Calculated properties

Formula	Space group	System	Method	Result	experimental value
KN3	C2/m	-	DFT (r2SCAN)	atomic volume 16.7 Å³ per atom	KN3 (I4/mcm): volume 16.62 Å³/atom (diffraction)
monoclinic LiAsSe2	P21/c, no. 14	-	r²SCAN+rVV10	formation enthalpy -0.61 eV atom⁻¹	-
Ba2GaSi3	P6/mmm	-	DFT (r2SCAN)	density ρ 4.60 g/cc; energy above the lowest-energy combination of other phases 20 meV per atom; E_coh per atom 3.97 eV atom⁻¹; D(E_F) 0.45 per eV per atom	-
zinc-blende CdTe	F-43m	+3% biaxial strain in the (001) plane	Stillinger-Weber (force field)	lowest optical phonon frequency at Γ (imaginary shown as negative) 163.7 cm⁻¹	-
tetragonal TaMo	P4/nmm, no. 129	4 + 4 superlattice	DFT (PBE)	electronic density of states near the Fermi level (within about 0.4 eV) 0.724 states/eV per atom	-
AgPdSn2	P-3m1	-	DFT (PBE)	electronic density of states near the Fermi level (within about 0.2 eV) 0.379 states/eV per atom; ⟨v_F⟩ 9.429 10⁵ m/s	-
triclinic Nb2S3Cl4	P1, no. 1	gap: HSE06	the Bethe-Salpeter equation (on r²SCAN's bands)	BSE-calculated electron–hole binding energy of the lowest-lying spin-singlet exciton 1.217 eV; exciton singlet–triplet splitting 349.3 meV	-
delafossite YCuO2	R-3m	temperature: 300	DFT (r2SCAN)	highest principal lattice thermal conductivity (LTC) at 300 K from an r2SCAN phonon BTE calculation 22.29 W/m·K; κ_L (avg., isotopically pure, 300 K, r2SCAN-BTE) 19.88 W/m·K; four-phonon scattering fraction for heat-carrying modes at 300 K from the Boltzmann transport equation with r2SCAN 18 %; κ-weighted median phonon MFP (r2SCAN, BTE, 300 K) 129.0 nm	-
AgHgS	Cmcm	-	PET-OMAD-S (machine-learned potential)	lowest optical phonon frequency at Γ (imaginary shown as negative) -40.04 cm⁻¹	-
Sr2ZnO2Cl2	I4/mmm	-	an optimally tuned hybrid (PBE-based)	SR exact-exchange weight from optimal tuning 24.5 %; Wannier spread Ω of the orbital used for tuning 1.24 Å²	-
tetragonal NiRuAl2	P4/mmm, no. 123	-	DFT (PBE)	bulk modulus B_0 177 GPa	-
hexagonal GeSiC2	P-6m2, no. 187	-	PBE+D3(BJ)	lowest optical phonon frequency at Γ (imaginary shown as negative) 47.79 cm⁻¹; average high-frequency dielectric constant 9.175	-